## Cu4 Nd1 P2 (space group No. 58)
DFT (LDA) results
formation enthalpy: -0.59 eV atom⁻¹

## Bi2 Co1 Te5 (space group No. 1)
r²SCAN+rVV10 results
total magnetic moment per atom: 0.00 μ_B/atom

## MgCdZnSe3 (space group P63mc), at 3 GPa
PBEsol+U results
calculated direct band gap: 1.202 eV

## NiCr2Te4 (space group I41/amd), neutral Cr-on-Te antisite, 28-atom cell
PBEsol+DMFT results
largest paramagnetic-state d-shell local moment at long times: 4.783 μB
largest unscreened (instantaneous) d-shell local moment: 4.808 μB

## Ca1 Ni1 (space group No. 194)
r²SCAN+rVV10 results
reflectivity at 450 nm: 49 %
reflectivity at 550 nm: 42 %
reflectivity at 633 nm: 43 %
reflectivity at 650 nm: 45 %

## Ag1 O4 Rb2 Ta1 (space group No. 123), (210) face
DFT (r2SCAN) results
E_surf: 0.58 J/m²

## zinc-blende BP (space group F-43m)
r²SCANh results
compression modulus: 173 GPa
observed: bulk modulus = 174 GPa (zinc blende, powder, 300 K, XRD in diamond anvil cell)

## Co2PtNi3 (space group R-3m)
MS-PBEl results
D(E) averaged from about 0.4 eV below to about 0.4 eV above E_F: 0.886 states/eV per atom
spin polarization near the Fermi level: -61.10 %
maximum spin magnetic moment on a single atom: 1.996 μB

## NbTaW2Si2 (space group Fmm2)
HSE12s results
D(E) averaged from about 0.2 eV below to about 0.2 eV above E_F: 0.564 states/eV per atom

## Ba9 Ge4 O1 (space group No. 87), (100) face, outermost layer BaO, subsurface Ge, from the bulk band edges
hybrid DFT (HSE06) results
VBM depth below vacuum: 2.39 eV

## Be1 Mg1 P4 Sn2 (space group No. 82), vacancy on the Be sublattice (V_Be)
r²SCAN with HSE06 band edges results
ε(2+/+) − E_v: 0.38 eV
E_c − ε(2+/+): 1.50 eV
ε(+/0) − E_v: 0.68 eV
donor ionization energy (+/0): 1.20 eV
ε(0/2−) − E_v: 1.03 eV
E_c − ε(0/2−): 0.85 eV

## NaBa2ReO6 (space group Fm-3m)
r²SCAN shifted to the HSE06 gap results
direct absorption onset at α = 10 μm⁻¹: 3.91 eV
α at 589 nm (direct transitions only): 0.00 per μm
η_max of an ideal 0.5 μm thick solar cell (direct transitions only): 0.8 %

## F4 K2 O2 Te1 (space group No. 87)
hybrid DFT (HSE06) results
calculated E_g: 5.46 eV

## Ni1 Pt3 Si4 (space group No. 11)
DFT (r2SCAN) results
resistivity temperature coefficient α at room temperature: 0.37 % per K
electrical resistivity at 77 K: 3.8 uOhm cm
300 K resistivity of a 8 nm line along the most conductive of the three axes: 32 uOhm cm
300 K current-weighted mean free path of conduction electrons: 7.9 nm
transport relaxation time τ_tr (Drude model, 300 K): 11 fs
electronic heat conductivity λ_e at room temperature by the Wiedemann–Franz–Lorenz law: 32 W/m·K

## Cu1 Ni2 O8 P2 (space group No. 2)
r²SCAN+U results
maximum spin moment within an atomic sphere: 1.71 μB

## Al4 Pd1 Pt3 Sr2 (space group No. 115)
PBEsol+SOC results
T_c assuming an effective Coulomb repulsion μ* of 0.10: 0.48 K
T_c assuming an effective Coulomb repulsion μ* of 0.16: 0.00 K

## ZnAl2S4 (space group Fd-3m)
DFT (r2SCAN) results
formation enthalpy: -1.20 eV atom⁻¹

## Ca1 La2 Ni1 Pt8 (space group No. 166)
DFT (r2SCAN) results
ħω_p: 3.01 eV
root-mean-square Fermi velocity: 3.46 ×10⁵ m/s
ρ_0λ product: 20.6 ×10⁻¹⁶ Ω m²
min. plasma freq.: 1.85 eV
max. plasma freq.: 3.45 eV
resistivity × MFP along the best axis: 16.2 ×10⁻¹⁶ Ω m²

## Cr1 Fe3 Zr2 (space group No. 166)
DFT (r2SCAN) results
remark: not the ground state; doubtful
D(E) averaged from about 0.2 eV below to about 0.2 eV above E_F: 0.945 states/eV per atom
spin polarization near the Fermi level: -0.72 %
maximum spin magnetic moment on a single atom: 2.505 μB

## C2 Cu1 Ga1 Zr4 (space group No. 187)
rMS-RPBEl results
D(E) averaged from about 0.2 eV below to about 0.2 eV above E_F: 0.535 states/eV per atom

## Sb2 Se1 Te1 Ti2 (space group No. 44), pressurized to 0.5 GPa
DFT (r2SCAN) results
maximum first-shell Te–neighbour separation r_max: 2.977 Å
volumetric strain: -0.630 %

## Al2 O1 Ti6 (space group No. 225)
DFT-PBEsol results
formation enthalpy: -0.89 eV atom⁻¹

## Cs3 Dy1 S6 Tb2 (space group No. 12), Zr substituting for Tb (Zr_Tb), growth conditions most conducive to defect formation
r²SCAN+rVV10 with HSE06 band edges results
remark: further charges may be stable
formation energy (charge +1, Fermi level at VBM): -2.00 eV
formation energy (charge 0, Fermi level at VBM): 0.51 eV
formation energy (charge -1, Fermi level at VBM): 3.90 eV
formation energy (charge -2, Fermi level at VBM): 7.48 eV

## WSe₂(0001)/ZnSe(110) heterojunction
r²SCAN+rVV10 with HSE06 band edges results
valence band offset ΔE_v (positive if lower in ZnSe): 1.13 eV
conduction band offset ΔE_c (positive if lower in ZnSe): 0.20 eV